r2SCAN+rVV10 run on post-perovskite CaPtO3 finished: lattice parameter a = 3.133 Å, lattice parameter b = 9.839 Å, unit-cell parameter c = 7.330 Å; vs experimental value: a = 3.126, b = 9.92, c = 7.351 Å (diffraction, on the paper's own axes)
r2SCAN meta-GGA run on ZrCoNiSi2 [I-4m2], -1% uniaxial strain along [001] finished: lattice parameter a = 3.773 Å, unit-cell parameter c = 9.494 Å, density = 6.512 g/cm^3, mean nearest-neighbour distance = 2.374 Å, minimum first-shell distance around Ni = 2.240 Å, largest Ni–ligand distance in the first coordination shell = 2.240 Å
DFT (PBEsol) run on trigonal CaZn2As2 [P-3m1], (0001) biaxial strain, ε = -2% finished: lattice parameter a = 4.042 Å, unit-cell parameter c = 6.994 Å, density = 5.381 g/cm^3, mean nearest-neighbour distance = 2.564 Å, minimum first-shell distance around Zn = 2.469 Å, largest Zn–ligand distance in the first coordination shell = 2.592 Å; vs experimental value: unstrained CaZn2As2 (CaAl2Si2 type, P-3m1): a = 4.162, c = 7.01 Å (X-ray diffraction), density = 5.06 g/cm³ (X-ray density, X-ray diffraction)
r2SCAN meta-GGA run on cubic WPdNi4 [F-43m] finished: lattice parameter a = 6.560 Å, density = 12.36 g/cm^3, mean nearest-neighbour distance = 2.450 Å